When monoclinic ordered Ta0.5Nb0.5Sb2 (Cm, monoclinic) is calculated with DFT-r2SCAN, the Ta 5d orbital occupancy per atom is 4.2, the centre of gravity of the occupied Ta 5d states with respect to the Fermi energy is -2.38 eV, the Nb 4d orbital occupancy per atom is 4.5, the centre of gravity of the occupied Nb 4d states with respect to the Fermi energy is -2.31 eV, the Sb 5s orbital occupancy per atom is 1.6 and the centre of gravity of the occupied Sb 5s states with respect to the Fermi energy is -9.59 eV.

We ran r²SCAN+D3(BJ)-ATM on monoclinic As2GeO8Sr (C2/m, monoclinic) (remark: doubtful) and found that its directionally averaged hole effective mass (harmonic mean) is 2.014 m_0.

When tetragonal Zr-Pd-In compound Zr2PdIn (P4/mmm, tetragonal) is calculated with r²SCAN+D3(BJ), the volume per atom is 19.7 Å³/atom.

We ran r²SCAN+rVV10 on P42/mnm TaO2(100) on P63/mmc MoS2(0001) (remark: this method failed a lab check: work of separation) and found that its interfacial work of separation is 0.299 J m-2.

When monoclinic YFeF5 (yttrium iron fluoride) (C2/c, monoclinic) is calculated with r²SCAN+U, the largest sphere-integrated spin magnetic moment is 3.44 μB, the average spin splitting within 1 eV below the valence band maximum is 0.001 eV, the splitting between spin-up and spin-down bands averaged over the bottom 1 eV of empty states is 0.018 eV and the E(best non-AM order) − E(best AM order) is 0.0 meV per magnetic atom.

We ran r²SCAN+D3(BJ)-ATM on ZnTe (zinc telluride) (+4.5% shear strain between [001] and [110]) (remark: without LO-TO splitting) and found that its highest-frequency Γ mode without LO–TO splitting is 184 cm^-1. Measurements on unstrained ZnTe (zinc blende, F-43m) find a highest zone-centre phonon of 177 cm⁻¹ (single crystal, 300 K, off-resonance Raman).

We ran HSE06 with r²SCAN's spin-orbit shift on GaS on SnSb2Te4 and found that its calculated E_g(SnSb2Te4) is 0.585 eV and its calculated E_g(GaS) is 3.297 eV.

We ran DFT-r2SCAN on cubic Nb-Bi compound Nb3Bi (Pm-3n, cubic) and found that its C_abs/V of a small sphere in water (400–700 nm) is 9.8 μm²/μm³ and its C_abs/V of a small sphere in water (700–1350 nm) is 3.6 μm²/μm³.